Values from experiment

Q: What quadrupole coupling has been measured for SrZrO3 (Pnma, for ⁸⁷Sr, by nuclear magnetic resonance, for Sr)?
A: 31 MHz.